Calculations on AcInF6 (space group R-3m, rhombohedral) (pressure: 8 GPa) with DFT (PBEsol) yield a cell volume per atom of 13.0 A^3/atom.
With HSE06+D3, we obtain for C15H10O2 (space group P-1, triclinic) a cell volume per atom of 9.5 A^3/atom. Experiment gives it a volume of 9.78 Å³/atom (296 K, diffraction).
With DFT (r2SCAN), we obtain for Ti8C3N2 (space group C2/m, monoclinic) a cell volume per atom of 12.0 A^3/atom.
With DFT-LDA, we obtain for ordered In0.8Al0.2P0.8Sb0.2 (space group Imm2, orthorhombic) (uniaxial strain ∥ [010]: +1.5%) a cell volume per atom of 25.5 A^3/atom.
Calculations on SrPdPtP (space group Imm2, orthorhombic) with DFT (r2SCAN) yield a cell volume per atom of 21.0 A^3/atom.
With DFT (r2SCAN), we obtain for USn3 (space group Pm-3m) a cell volume per atom of 25.5 A^3/atom. In the lab, USn3 (Pm-3m) shows a volume of 24.49 Å³/atom (diffraction).
With DFT (r2SCAN), we obtain for PrMgCo4 (space group F-43m, cubic) a cell volume per atom of 15.1 A^3/atom.
Calculations on BaCdPt2In (space group F222, orthorhombic) with SevenNet-l3i5 (machine-learned potential) yield a cell volume per atom of 24.8 A^3/atom.
With DFT (PBEsol), we obtain for wurtzite magnesium monosulfide a cell volume per atom of 22.5 A^3/atom. Measurements on MgS (Fm-3m) find a volume of 17.61 Å³/atom (diffraction).
Calculations on LuScMn4C4 (space group F222, orthorhombic) (biaxially strained by +3.6% in the (001) plane) with PET-MAD-S 1.6 (machine-learned potential) yield a cell volume per atom of 11.2 A^3/atom.
Calculations on AgGa5Al6 (space group C2/m) with DFT (r2SCAN) yield a cell volume per atom of 16.5 A^3/atom.
With DFT (r2SCAN), we obtain for LaYRu (space group P21/c) a cell volume per atom of 29.3 A^3/atom.